Simulation summary

With r2SCAN, we obtain for Cu₂ZnSnSSe₃ [P1] a lattice parameter a of 5.624 Å, a b-axis lattice constant of 5.629 Å, a length of lattice vector c of 6.876 Å, a D_calc of 5.414 g/cm3 and a mean distance to the closest neighbouring atom of 2.364 Å.

With r2SCAN, we obtain for Ti₃MoCo₂ [P4/mmm] a lattice parameter a of 3.042 Å, a length of lattice vector c of 8.975 Å, a D_calc of 7.147 g/cm3, a mean distance to the closest neighbouring atom of 2.605 Å and a mean interatomic distance between molybdenum and its 8 nearest neighbouring atoms of 2.656 Å.

Calculations on TiW [Pmmn] with r2SCAN yield a lattice parameter a of 4.503 Å, a b-axis lattice constant of 6.360 Å and a length of lattice vector c of 9.035 Å.

With revPBE+D3, we obtain for C14 LaOs₂ a lattice parameter a of 5.324 Å and a length of lattice vector c of 9.134 Å. Experiment gives it a = 5.419, c = 9.083 Å (MgZn2 type (C14)).

With revPBE+D3, we obtain for scacchite (manganese(II) chloride) [R-3m] (remark: D3 may have made this false) a lattice parameter a of 3.632 Å and a length of lattice vector c of 17.217 Å. When MnCl2 (R-3m) is measured, a = 3.69, c = 17.51 Å (C19).

Calculations on LaNiO₃ [Imma] with r2SCAN yield a lattice parameter a of 5.380 Å, a b-axis lattice constant of 7.576 Å, a length of lattice vector c of 5.453 Å, a D_calc of 7.340 g/cm3, a mean distance to the closest neighbouring atom of 2.026 Å and a shortest Ni nearest-neighbour distance of 1.915 Å. Experiment gives LaNiO3 (rhombohedral, R-3c) a density of 7.219 g/cm³.

With r2SCAN, we obtain for GeSiC [I-4m2] a lattice parameter a of 3.383 Å, a length of lattice vector c of 14.66 Å, a D_calc of 4.462 g/cm3, a mean distance to the closest neighbouring atom of 2.033 Å and a mean interatomic distance between germanium and its 4 nearest neighbouring atoms of 2.155 Å.

Calculations on CsSc(SeO₃)₂ [Pnma] with SCAN yield a lattice parameter a of 17.518 Å, a b-axis lattice constant of 5.627 Å and a length of lattice vector c of 6.992 Å. In experiments on it, a = 17.48, b = 5.604, c = 6.992 Å (298 K, diffraction, on the paper's own axes).

With r2SCAN, we obtain for Sn_Sb (site 2 of 3) in Al₆AsSb₅ [C2] (1 out of 20) a lattice parameter a of 13.62 Å, a b-axis lattice constant of 6.106 Å, a length of lattice vector c of 8.599 Å, a doped-site bond distance d_avg, averaged over the 4 nearest neighbours of 2.649 Å and a lattice volume change on a per-atom basis of 0.096 %.

With r2SCAN, we obtain for Hf₃ZnO [Cmcm] a lattice parameter a of 3.350 Å, a b-axis lattice constant of 11.06 Å and a length of lattice vector c of 8.734 Å.

Calculations on Fe3As [P63/mmc] (spins parallel) with PBEsol yield a lattice parameter a of 5.017 Å, a length of lattice vector c of 4.224 Å, a D_calc of 8.746 g/cm3 and a mean distance to the closest neighbouring atom of 2.490 Å.

Calculations on Li2ThTl2S4 [C2/m] with r2SCAN yield a lattice parameter a of 15.01 Å, a b-axis lattice constant of 4.173 Å and a length of lattice vector c of 7.513 Å.

Calculations on Co₃Al [Fm-3m] with PBEsol yield a lattice parameter a of 5.599 Å, a D_calc of 7.711 g/cm3 and a mean distance to the closest neighbouring atom of 2.424 Å.

Calculations on TaMo₃CN [Imm2] with r2SCAN yield a lattice parameter a of 4.305 Å, a b-axis lattice constant of 4.327 Å, a length of lattice vector c of 8.002 Å, a D_calc of 11.03 g/cm3 and a mean distance to the closest neighbouring atom of 2.092 Å.

With HSE06, we obtain for Ba₂Al₂O₅ [P4/mmm] (at a pressure of 10 GPa) a lattice parameter a of 3.754 Å, a length of lattice vector c of 7.942 Å, a D_calc of 6.063 g/cm3, a mean distance to the closest neighbouring atom of 2.029 Å, a shortest Ba nearest-neighbour distance of 2.640 Å and a longest Ba–X distance (X = first-shell neighbor) of 2.827 Å.

With PBEsol, we obtain for a (100) thin film of CaRuP (with a thickness of about 12 Å, orientation given in the ordered crystal's own axes) a lattice parameter a of 4.023 Å, a b-axis lattice constant of 6.788 Å, a mean distance to the closest neighbouring atom of 2.512 Å and a vertical distance between the top and bottom atoms of 10.82 Å.